DFT results

crystal & symmetry & system & measured & method & remark & result \\
\hline
monoclinic NiWO4 (120) grown on orthorhombic ZnSiN2 (010) & - & - & - & r2SCAN+rVV10 & - & work of separation (WoS) 1.65 J/m2; minimum distance across the interface d_min 1.63 Å; potential step due to the interface dipole 0.24 eV \\
C3H5N5O3Zn & No. 9 & - & - & r2SCAN+rVV10 and r2SCAN & - & electron Fröhlich coupling constant 4.72; polaron binding energy E_pol (electron) 240 meV; conduction-band polaron mass 7.6 m_0; Fröhlich coupling constant α for holes 10.8; average energy of the polar longitudinal-optic modes 47 meV \\
Pb2CuO(PO4)(SO4) & No. 11 & - & - & r²SCAN & - & dNN(S–O) 1.47 Å; dNN(P–O) 1.51 Å; dNN(Cu–O) 1.79 Å; dNN(Pb–O) 2.41 Å \\
La6IrSe3S2 & No. 12 & - & - & r2SCAN+rVV10 & - & resistivity × MFP, worst axis 43.4 ×10⁻¹⁶ Ω m² \\
titanyl fluoride & No. 20 & - & - & r2SCAN and r2SCAN+rVV10 & signs depend on the cell's orientation & lattice-mediated part of the Pockels coefficient r52 0.86 pm/V; lattice-mediated part of the Pockels coefficient r41 -0.45 pm/V; lattice-mediated part of the Pockels coefficient r63 -0.46 pm/V \\
Fr2NaTlI6 & No. 225 & - & - & r2SCAN+rVV10 & - & formation energy per atom -1.11 eV/atom \\
silicon(IV) oxide & No. 72 & - & - & r²SCAN & - & magnetization M 0.00 μB/atom \\
Ti2RuO6 & No. 136 & - & - & r²SCAN & - & average volume per atom 10.5 Å3/atom \\
GeHfO3 & No. 160 & - & - & vdW-DF-cx & without LO-TO splitting & top zone-centre optical mode 649 cm^-1 \\
Zr3Zn5 & No. 63 & - & - & r²SCAN & - & hyperbolic bandwidth 0.00 eV; mean interband ε″ (800–2500 nm) 42 \\
Cu7Al & Fm-3m & - & - & r²SCAN & - & vibrational Helmholtz energy A_vib at 50 K 33 meV per atom; vibrational Helmholtz energy A_vib at 100 K 30 meV per atom; vibrational Helmholtz energy A_vib at 200 K 13 meV per atom; vibrational Helmholtz energy A_vib at 298 K -14 meV per atom; vibrational Helmholtz energy A_vib at 600 K -141 meV per atom; vibrational Helmholtz energy A_vib at 1000 K -368 meV per atom \\
CsCl-type ruthenium monoaluminide & - & - & volume 13.39 Å³/atom (diffraction) & r²SCAN & - & average volume per atom 13.3 Å3/atom \\
SrLuAgS3 & No. 12 & - & - & r²SCAN & - & mh* (∥ b) 0.32 m_0; hole effective mass along the c axis 0.68 m_0; hole effective mass along a* 18 m_0 \\
Na2ZrTeSe2 & No. 12 & - & - & HSE & - & calculated energy gap 1.65 eV \\
CrTc2O2F7 & No. 15 & (100) slab & - & r²SCAN & - & surface ionization potential (IP) 6.87 eV \\
AgMoO3F & No. 11 & - & - & r²SCAN & - & F 2p orbital occupancy per atom 5.6; fluorine 2p band centre (filled states only, valence band top at zero) -3.89 eV \\
ordered Cd0.8Zn0.2S0.2Te0.8 & No. 160 & - & - & r²SCAN & - & directionally averaged hole effective mass (harmonic mean) 0.251 m_0 \\
Cs2KRuF6 & Fm-3m & - & - & r²SCAN & - & main component Vzz of the EFG tensor at Cs 1.54 ×10²¹ V/m²; Cs-site field-gradient asymmetry parameter 0.00; absolute value of eQV_zz/h at the cesium nucleus 0.127 MHz; highest Cs NQR frequency 0.027 MHz; main component Vzz of the EFG tensor at K -0.43 ×10²¹ V/m²; K-site field-gradient asymmetry parameter 0.00 \\
TbPd2Si2 & No. 139 & - & - & r²SCAN & - & Tb 5d orbital occupancy per atom 2.1; mean energy of the filled terbium 5d states measured from the Fermi level -2.66 eV; Pd 4d orbital occupancy per atom 9.3; mean energy of the filled palladium 4d states measured from the Fermi level -3.94 eV; Si 3p orbital occupancy per atom 2.9; mean energy of the filled silicon 3p states measured from the Fermi level -3.65 eV \\
TbVO3 & No. 62 & - & - & r²SCAN & - & crystal density 7.58 g cm⁻³; energy relative to competing phases -55 meV per atom \\
CaYCuSe2S & No. 63 & - & - & r²SCAN & - & average Bader volume of Ca 14.2 Å3; average Bader volume of Y 14.4 Å3; average Bader volume of Cu 13.9 Å3; average Bader volume of Se 31.8 Å3; average Bader volume of S 26.4 Å3 \\
Ba4Pd3Cu & Pmm2 & - & - & r²SCAN & - & orbital-resolved DOS at EF for Ba 5d (eV⁻¹ per Ba atom) 0.50; orbital-resolved DOS at EF for Pd 4d (eV⁻¹ per Pd atom) 0.079; orbital-resolved DOS at EF for Cu 3d (eV⁻¹ per Cu atom) 0.040 \\
Sr3MgSn3 & No. 12 & - & - & r²SCAN & - & elastic constant C11 58.2 GPa; elastic constant C12 24.8 GPa; elastic constant C13 19.0 GPa; elastic constant C22 73.4 GPa; elastic constant C23 16.3 GPa; elastic constant C33 79.9 GPa \\
D03 triiron aluminide & - & - & saturation moment per atom 1.3 μB & PBEsol+SOC & - & magnetization M 1.45 μB/atom \\
YFe6Ga6 & Immm & - & - & r²SCAN & - & pressure coefficient of the highest-frequency mode 5.2 cm-1/GPa; Grüneisen parameter of the highest-frequency mode 2.13; minimum mode Grüneisen parameter for frequencies at or above 50 cm-1 1.06; B0 121 GPa \\
Ca2LaN2 & No. 164 & (0001) slab & - & r2SCAN+rVV10 & - & work function Φ 3.51 eV \\
La2Ti2O3Te2 & No. 139 & - & - & r2SCAN+U & - & average volume per atom 20.2 Å3/atom \\
tetragonal Ni3P (110) grown on zircon-type HfSiO4 (100) & - & - & - & r2SCAN+rVV10 & - & minimum distance across the interface d_min 1.94 Å; potential step due to the interface dipole 0.10 eV \\
GaAlCrF6 & No. 5 & - & - & r2SCAN+U & - & average partial charge on gallium by Bader partitioning 0.94 e; average partial charge on aluminum by Bader partitioning 2.63 e; average partial charge on chromium by Bader partitioning 1.60 e; average partial charge on fluorine by Bader partitioning -0.86 e \\
Mg8Ru & No. 139 & - & - & r²SCAN & - & K0 48 GPa \\
PtGa & No. 62 & (013) slab & - & r²SCAN & - & work function Φ 4.53 eV \\
ordered Ta0.5Nb0.5Ge2 & No. 12 & - & - & r²SCAN & - & resistivity × MFP, worst axis 19.5 ×10⁻¹⁶ Ω m² \\